r2SCAN+rVV10 and r2SCAN predicts that Zn2TeSe (P-4m2) has an electron Frohlich coupling of 0.308, an electron polaron binding of 8.8 meV, an electron polaron mass of 0.13 m_e, a hole Frohlich coupling of 0.581, a hole polaron binding of 17 meV and a hole polaron mass of 0.46 m_e.
When Nd2ZnIrO6 (P21/c) is measured, the ordered moment is 2.4 μB (monoclinic double perovskite, for Nd, 4 K, neutron powder diffraction). DFT (r2SCAN) gives double perovskite Nd2ZnIrO6 (remark: 4f moments left out) a largest atomic moment of 0.45 μB, a magnetisation of 0.00 T and a lead of parallel spins over the best other order of -3 meV per magnetic atom.
DFT (r2SCAN) predicts that the Cd2SeTe(001)/hafnium diboride interface has an interface energy of 1.29 J/m².
r2SCAN+DMFT at 600 K predicts that ScVN2 (Fd-3m) (double counting: following, bands: r2scan, kelvin: 600) has a magnetic ions' share of the states at the poorer edge of the gap by DMFT, taken as 0 if there is no gap or a wide band sets it of 0.00 %.
r2SCAN with HSE06 band edges predicts that N on O's site in Sc4In2O9 (P-3c1) (site 6f at 0.31 0 0.25) (remark: further charges may be stable) has a zero phonon line (electron capture at charge 0) of 3.23 eV, a relaxation energy (electron capture at charge 0) of 0.95 eV, a mean phonon energy (electron capture at charge 0) of 59 meV, a lower bound on the Huang Rhys factor (electron capture at charge 0) of 16.1, a classical barrier to nonradiative capture (electron capture at charge 0) of 1.36 eV and an emission peak if radiative (electron capture at charge 0) of 2.28 eV.
DFT (r2SCAN) gives Sr2CaAg (Pnma) a shear modulus of 9 GPa and a Young's modulus of 23 GPa.
r2SCAN+rVV10 predicts that LiTi3S6 (P-3m1) has a volume of 18 Å³ per atom.
DFT (r2SCAN) predicts that YRu4P12 (Im-3) has a permittivity at 633 nm (ε1) of 20 and a permittivity at 633 nm (ε2) of 12.
hybrid DFT (HSE06) predicts that a (31-42)-oriented Sr3In(BO3)3 surface (R-3) (outermost layer SrO (out of Sr3B3O5), subsurface O, O, Sr2B3O4 (out of Sr3B3O5) and 2 O, from the bulk band edges) has a surface electron affinity of 1.1 eV.
DFT (r2SCAN) predicts that La3Sc2 (R-3m) has a mean Bader basin volume (La) of 34.8 Å³ and a mean Bader basin volume (Sc) of 27.6 Å³.
DFT (r2SCAN) gives Mn3IrSi (P2_13) a shear modulus of 79.8 GPa, a Young's modulus of 203 GPa, a Poisson ratio of 0.27, a density of 9.20 g/cm³, a hydrostatic bulk modulus of 147 GPa and a universal anisotropy index of 0.03.
r2SCAN+rVV10 predicts that Cs2YbBrCl3 (I4mm) has a nearest neighbours (Yb–Cl) of 2.67 Å, a nearest neighbours (Yb–Br) of 2.90 Å, a nearest neighbours (Cs–Cl) of 3.48 Å and a nearest neighbours (Cs–Br) of 3.51 Å.
DFT (r2SCAN) predicts that TlPaWO6 (Imma) has an electrons per atom (filled shells, Pa 5f) of 1.5, a band centre from the valence band top (filled shells, Pa 5f) of -1.83 eV, an electrons per atom (filled shells, W 5d) of 3.0, a band centre from the valence band top (filled shells, W 5d) of -4.27 eV, an electrons per atom (filled shells, O 2p) of 4.7 and a band centre from the valence band top (filled shells, O 2p) of -2.24 eV.
In experiments on unstrained GeO2 (rutile, P42/mnm), the band gap is 4.68 eV (10 K, optical absorption). DFT (LDA) gives GeO2 (Ima2) ([100] axis strained by +2%, remaining dimensions unchanged) a calculated band gap of 3.5 eV.
r2SCAN+rVV10 predicts that LaInTe2 (Amm2) has an electron effective mass of 0.16 electron masses.
DFT (r2SCAN) predicts that Ca2InGa2 (C2/m) has an interband ε2 (3 eV) of 14 and an interband ε2 (5 eV) of 5.0.
DFT (LDA) predicts that Ca3InO (Pm-3m) has a bulk modulus of 58 GPa.
r2SCAN+rVV10 predicts that Hg3Cd3Zn2S8 (R3m) has a volume of 24 Å³ per atom.
DFT (PBEsol) gives Nb2AlC (R-3m) a lowest optical phonon at the zone centre (negative if imaginary) of 170.6 cm⁻¹.
DFT (r2SCAN) predicts that BaPdPtIn5 (Imm2) has a formation energy of -0.6 eV per atom.
DFT (r2SCAN) gives In2Ga2AlSb5 (C222_1) a lattice constant a of 6.307 Å, a lattice constant b of 31.59 Å, a lattice constant c of 6.309 Å, a density of 5.310 g/cm³, a mean distance to the nearest neighbour of 2.704 Å and a shortest distance from Al to its first shell of neighbours of 2.668 Å.
DFT (r2SCAN) gives CaGa2O4 (Pna21) an elastic constant (C44) of 29.1 GPa, an elastic constant (C55) of 52.1 GPa and an elastic constant (C66) of 36.2 GPa.
DFT (r2SCAN) predicts that Hf2MnFe (Fm-3m) has an electrons per atom (filled shells, Hf 5d) of 3.2, a band centre from the Fermi level (filled shells, Hf 5d) of -2.15 eV, an electrons per atom (filled shells, Mn 3d) of 5.6, a band centre from the Fermi level (filled shells, Mn 3d) of -2.78 eV, an electrons per atom (filled shells, Fe 3d) of 6.8 and a band centre from the Fermi level (filled shells, Fe 3d) of -2.01 eV.
hybrid DFT (HSE06) predicts that CsAuO2 (C2/m) has a volume of 21 Å³ per atom.